Calculations on WV2O6 in C2 (ISPIN = 1) with HSE06 yield an electronic DOS in a window of about ±0.2 eV centered on the Fermi energy of 0.351 states/eV per atom.

With r2SCAN+rVV10, we obtain for Ra2GeTe2Se2 in P21/m a ΔE_hull of 0.0 meV atom⁻¹, an atomization energy per atom of 3.95 eV/atom, a crystal density of 6.22 g/cm^3 and a formation enthalpy with spin-orbit coupling of -1.401 eV/atom.

Calculations on holes in ScGeSe3 in Cmc21 with HSE06+SOC yield a Seebeck coefficient at 600 K and a carrier concentration of 1e+18 cm⁻³ of 4 μV/K, a Seebeck coefficient at 600 K and a carrier concentration of 1e+19 cm⁻³ of 4 μV/K, a Seebeck coefficient at 600 K and a carrier concentration of 1e+20 cm⁻³ of 3 μV/K and a Seebeck coefficient at 600 K and a carrier concentration of 1e+21 cm⁻³ of 1 μV/K.

With mBEEF, we obtain for wolframite-type nickel molybdate (remark: not the ground state) a maximum site-projected spin moment of 1.644 μB. As measured, NiMoO4 (C2/m) has an ordered moment of 1.62 μB (for Ni, 1.5 K, neutron powder diffraction).

Calculations on a film of Si3Ge (112) [diamond structure (110)] on CuGaSe2 (110) with HSE06 (remark: not checked against measurements) yield a hole barrier from Si3Ge into CuGaSe2 of 0.47 eV and an electron barrier from CuGaSe2 into Si3Ge of -0.06 eV.

With r2SCAN+rVV10 with HSE06 band edges, we obtain for a F(Te) center in ordered Hg0.5Zn0.5Te in P-4m2 a (+1/-1) CTL above the VBM of 0.48 eV and a (+1/-1) CTL below the CBM of 0.49 eV.

Calculations on Ba3Gd4O9 in R32 with r2SCAN yield a shear modulus of 44.4 GPa, a Young's modulus of elasticity of 117 GPa, a Poisson coefficient of 0.32, a crystal density of 6.94 g/cm^3, a bulk modulus B of 106 GPa and a universal anisotropic index of 0.37.

Calculations on MoFe2Rh5 in I4/mmm with r2SCAN yield an imaginary part of the interband dielectric function at 3 eV of 24 and an imaginary part of the interband dielectric function at 5 eV of 6.3.

Calculations on a v(Ba)[0] center in barium triselenide in P-421m (in the barium-rich limit) with r2SCAN+rVV10 yield an E_f (unrelaxed) of 7.06 eV and a variation of the total magnetic moment of 0.0 μB.

With r2SCAN+rVV10, we obtain for Li2SeCl6 in R-3 a selenium 4p occupation number per atom of 3.0, a chlorine 3p occupation number per atom of 5.4 and an occupied Cl 3p band center relative to the valence band maximum of -1.58 eV.

With HSE06, we obtain for K2AlHF4 in P4/mmm a calculated direct band gap of 8.05 eV and a calculated band gap including spin-orbit coupling of 7.43 eV.

Calculations on MoIr2Si3 in Pmc21 with r2SCAN yield an intraband plasma frequency of 3.28 eV, an rms Fermi velocity ⟨v_F²⟩^(1/2) of 2.80 ×10⁵ m/s, an interconnect figure of merit ρλ of 14.9 ×10⁻¹⁶ Ω m², a minimum plasma energy ħω_p of 1.87 eV, a maximum Drude plasma frequency of 4.70 eV and a ρλ along the most favorable axis of 8.51 ×10⁻¹⁶ Ω m².

Calculations on CrRhSbO6 in P42nm with r2SCAN+U shifted to the HSE06 gap yield a calculated absorption threshold measured from the band-gap energy of 0.05 eV, a direct-transition absorption onset at α = 10 × 10⁴ cm⁻¹ of 1.39 eV, a direct contribution to the absorption coefficient at 589 nm of 14 per μm and a η_max of an ideal 0.5 μm thick solar cell (direct transitions only) of 31.9 %.

Calculations on ordered AlP0.5As0.5 in Pmc21 (+1.5% uniaxial deformation along [100]) with r2SCAN yield an E_strain of 1.911 meV atom⁻¹ and a σ (uniaxial, tension positive) of 1.877 GPa.

With r2SCAN, we obtain for LaCoZr2N4 in Cmcm an elastic modulus c44 of 101 GPa, an elastic modulus c55 of 106 GPa and an elastic modulus c66 of 119 GPa.

With r2SCAN+U shifted to the HSE06 gap, we obtain for Mn2(HPO3)F2 in Pnma a direct-transition absorption onset at α = 1 × 10⁴ cm⁻¹ of 6.22 eV, a calculated absorption threshold measured from the band-gap energy of 0.35 eV, a direct-transition absorption onset at α = 10 × 10⁴ cm⁻¹ of 6.77 eV, a direct contribution to the absorption coefficient at 589 nm of 0.00 per μm and a η_max of an ideal 0.5 μm thick solar cell (direct transitions only) of 0.0 %.